Zn5HgS4Se2 [P3m1] | GGA-PBEsol | energy of formation: -0.6 eV per atom
SrW2O7 [P4/mmm] | r²SCAN | energy of formation: -2.4 eV per atom
La2Ba3Ge2S4 [R-3m] | r²SCAN+rVV10 | energy of formation: -1.9 eV per atom
Au2AgPt3Ca3Sr3 [C2] | SevenNet-0 (machine-learned potential) | energy of formation: -0.7 eV per atom
PbV2O6 (lead(II) metavanadate) [C2/m] | r²SCAN+rVV10 | energy of formation: -2.3 eV per atom [observed: PbV2O6 (Pnma): formation enthalpy = -2.121 eV/atom (room-temperature solution calorimetry)]
ScPo (scandium polonide) [R-3m] | r²SCAN | energy of formation: -0.9 eV per atom
Zn3Hg2CdSe6 [Pmm2] | PBEsol+D3(BJ) (remark: doubtful: it includes the strain energy of another functional's geometry) | energy of formation: -0.4 eV per atom
Y8SiBi3Te4 [R-3m] | r²SCAN+rVV10 | energy of formation: -1.4 eV per atom
Pt2NiPbO6 [Cmmm] | r²SCAN | energy of formation: -0.8 eV per atom
Pd3IrGe2 [Ibam] | r²SCAN | energy of formation: -0.4 eV per atom
InAu6Pt [Amm2] | r²SCAN | energy of formation: -0.1 eV per atom
LaZnGa [Imm2] | BLYP (remark: doubtful: it includes the strain energy of another functional's geometry) | energy of formation: -0.5 eV per atom